DFT results

We ran r2SCAN+rVV10 on bismuth(III) selenide (Bi2Se3) [P21/m] and found that its formation energy from the elements is -0.42 eV atom⁻¹. As measured, Bi2Se3 (R-3m) has a formation enthalpy of -140.2 kJ/mol, or -0.2906 eV/atom.

When La3NiPt2Sn2Zn [Amm2] is calculated with r2SCAN, the formation energy from the elements is -0.93 eV atom⁻¹.

We ran r2SCAN on Li8P2S [Immm] and found that its formation energy from the elements is -0.95 eV atom⁻¹.

When AuY3 [Cmcm] is calculated with PBEsol, the formation energy from the elements is -0.44 eV atom⁻¹.

When Li2S4SiZn [Pna21] is calculated with r2SCAN, the formation energy from the elements is -1.18 eV atom⁻¹.

When L12 Cu3Au [Pm-3m] is calculated with r2SCAN, the formation energy from the elements is -0.04 eV atom⁻¹. In the lab, it shows a formation enthalpy of -26.8 kJ/mol (L12).

We ran r2SCAN on Mg6S5Te [R3] and found that its formation energy from the elements is -1.53 eV atom⁻¹.

When Ag3PaPb2Se6 [C2/m] is calculated with r2SCAN+rVV10, the formation energy from the elements is -0.71 eV atom⁻¹.

We ran MACE-MPA-0 (machine-learned potential) on BeGe2P4Pb [I-4] and found that its formation energy from the elements is 0.01 eV atom⁻¹.

We ran r2SCAN on NbMnNi6 [P4/mmm] and found that its formation energy from the elements is -0.23 eV atom⁻¹.

When MnPd6Ta [P-6m2] is calculated with PET-OMat-S (machine-learned potential), the formation energy from the elements is -0.38 eV atom⁻¹.

We ran MACE-MPA-0 (machine-learned potential) on ordered Hf0.5Zr2.5Cu5 [I4/mmm] and found that its formation energy from the elements is -0.12 eV atom⁻¹.

We ran r2SCAN on CCuGe [P3] and found that its formation energy from the elements is 0.07 eV atom⁻¹.

When GdO2TeY [I4mm] is calculated with r2SCAN, the formation energy from the elements is -3.22 eV atom⁻¹.

When PtAlTaO6 [P42nm] is calculated with r2SCAN, the formation energy from the elements is -2.32 eV atom⁻¹.

We ran RPA@r2SCAN on B2CMg2 [C2/m] (remark: doubtful: it includes the strain energy of another functional's geometry) and found that its formation energy from the elements is 0.29 eV atom⁻¹.

We ran r2SCAN on Ba4Hg3In [I4/mmm] and found that its formation energy from the elements is -0.58 eV atom⁻¹.

We ran r2SCAN+U on MgO5V2 [Cmcm] and found that its formation energy from the elements is -2.63 eV atom⁻¹.

We ran r2SCAN+rVV10 on Cl6NaNpRb [P-31c] and found that its formation energy from the elements is -2.24 eV atom⁻¹.

We ran r2SCAN on Na2Ba3Pd [Cmmm] and found that its formation energy from the elements is -0.23 eV atom⁻¹.

When Ni15Si4V [P4/mmm] is calculated with r2SCAN, the formation energy from the elements is -0.39 eV atom⁻¹.

When ordered Mg0.25Zn0.75O [Pm-3m] is calculated with r2SCAN, the formation energy from the elements is -1.90 eV atom⁻¹.

When silicon diselenide (SiSe2) [I-42d] is calculated with r2SCAN, the formation energy from the elements is -0.51 eV atom⁻¹. Measurements on SiSe2 (Ibam) find a formation enthalpy of -180 kJ/mol (298 K, thermochemical tables).

When marcasite-type ruthenium diphosphide is calculated with PBEsol, the formation energy from the elements is -0.70 eV atom⁻¹.